MnIn2CrO6 (space group P1) by r2SCAN+U -> Neel temperature 69 K, mean field temperature 106 K, Curie Weiss temperature 79 K, magnon bandwidth 31 meV, fastest magnon speed 2.0 km/s, slowest magnon speed 1.1 km/s
CaRhF6 (space group C2/m) by r²SCAN -> Neel temperature 1.6 K, mean field temperature 4.7 K, Curie Weiss temperature -3.5 K
LiFeGe2O6 (space group C2/c) by r2SCAN+U -> Neel temperature 17 K, mean field temperature 31 K, Curie Weiss temperature -51 K, magnon bandwidth 4.1 meV, fastest magnon speed 2.0 km/s, slowest magnon speed 0.45 km/s; vs expt.: LiFeGe2O6 (P21/c): Néel temperature = 20.2 K
spinel cobalt(II,III) oxide by r2SCAN+U -> Neel temperature 29 K, mean field temperature 62 K, Curie Weiss temperature -74 K, magnon bandwidth 16 meV, fastest magnon speed 5.8 km/s, slowest magnon speed 3.7 km/s; vs expt.: Néel temperature = 30 K (spinel, bulk), Curie-Weiss temperature = -115 K (spinel)
VRh4Zn2Ge (space group P4/mmm) by r²SCAN -> Neel temperature 102 K, mean field temperature 124 K, Curie Weiss temperature -62 K, magnon bandwidth 60 meV, fastest magnon speed 25 km/s
MnCrWO6 (space group P-1) by r2SCAN+U -> Neel temperature 96 K, mean field temperature 188 K, Curie Weiss temperature 75 K
CaLaMg2Co (space group P4/mmm) by r²SCAN -> Neel temperature 156 K, mean field temperature 200 K, magnon bandwidth 257 meV, fastest magnon speed 96 km/s
BaLaFeTiO6 (space group F-43m) by r2SCAN+U -> Neel temperature 50 K, mean field temperature 68 K, Curie Weiss temperature -89 K, magnon bandwidth 8.1 meV, fastest magnon speed 5.7 km/s
Cr2SeS2 (space group Immm) by r²SCAN -> Neel temperature 396 K, mean field temperature 505 K, Curie Weiss temperature 264 K, magnon bandwidth 115 meV, fastest magnon speed 17 km/s
Ca3Fe2Si3O12 (space group Ia-3d) by r2SCAN+U -> Neel temperature 12 K, mean field temperature 18 K, Curie Weiss temperature -38 K, magnon bandwidth 2.3 meV, fastest magnon speed 1.2 km/s; vs expt.: Néel temperature = 11.4 K (andradite, Mössbauer spectroscopy)
9M-barium iridate by r²SCAN -> Neel temperature 57 K, mean field temperature 91 K, Curie Weiss temperature 61 K, magnon bandwidth 55 meV
Cs2ReBr5F (space group I4mm) by r2SCAN+rVV10 -> Neel temperature 10 K, mean field temperature 25 K, Curie Weiss temperature -43 K, magnon bandwidth 5.8 meV, fastest magnon speed 4.6 km/s
KIrF5 (space group C2/c) by r²SCAN -> Neel temperature 2.7 K, mean field temperature 3.8 K, Curie Weiss temperature -4.0 K, magnon bandwidth 2.0 meV, fastest magnon speed 0.88 km/s, slowest magnon speed 0.65 km/s
Fr2KAgF6 (space group Fm-3m) by r²SCAN -> Neel temperature 5.4 K, mean field temperature 7.3 K, Curie Weiss temperature -8.8 K, magnon bandwidth 2.1 meV
BiCoPaO5 (space group C2/c) by r2SCAN+U -> Neel temperature 3.4 K, mean field temperature 6.7 K, Curie Weiss temperature -2.6 K, magnon bandwidth 1.5 meV, fastest magnon speed 0.57 km/s, slowest magnon speed 0.18 km/s
BaOs2O6 (space group P-31m) by r²SCAN -> Neel temperature 396 K, mean field temperature 1010 K, Curie Weiss temperature -1080 K
manganese(III) arsenate (space group Cmmm) by r2SCAN+U -> Neel temperature 76 K, mean field temperature 219 K, Curie Weiss temperature -258 K
Ba2CoMoO6 (space group Fm-3m) by r2SCAN+U -> Neel temperature 26 K, mean field temperature 35 K, Curie Weiss temperature -39 K, magnon bandwidth 6.3 meV
Ba2Mn2OSe2F2 (space group I4/mmm) by r²SCAN -> Neel temperature 93 K, mean field temperature 338 K, Curie Weiss temperature -631 K, magnon bandwidth 34 meV, fastest magnon speed 9.4 km/s
Tl2CdMnF6 (space group Fm-3m) by r2SCAN+U -> Neel temperature 3.7 K, mean field temperature 9.5 K, Curie Weiss temperature -26 K, magnon bandwidth 1.9 meV, fastest magnon speed 1.2 km/s, slowest magnon speed 0.25 km/s
CaMnSiO4 (space group Cmcm) by r2SCAN+U -> Neel temperature 33 K, mean field temperature 45 K, Curie Weiss temperature -61 K, magnon bandwidth 5.4 meV, fastest magnon speed 2.4 km/s, slowest magnon speed 1.6 km/s; vs expt.: CaMnSiO4 (Pnma): Néel temperature = 9 K
Ba2MnZrSe5 (space group Cmc21) by r²SCAN -> Neel temperature 25 K, mean field temperature 138 K, Curie Weiss temperature -137 K, magnon bandwidth 15 meV, fastest magnon speed 9.3 km/s
melilite-type Ba2CuGe2O7 by r²SCAN -> Neel temperature 6.3 K, mean field temperature 11 K, Curie Weiss temperature -11 K, magnon bandwidth 5.5 meV, fastest magnon speed 3.5 km/s, slowest magnon speed 0.88 km/s; vs expt.: Néel temperature = 3.2 K
Cu2CdB2O6 (space group P21/c) by r2SCAN+U -> Neel temperature 12 K, mean field temperature 53 K, Curie Weiss temperature -12 K, magnon bandwidth 32 meV, fastest magnon speed 3.1 km/s, slowest magnon speed 1.1 km/s; vs expt.: Néel temperature = 9.8 K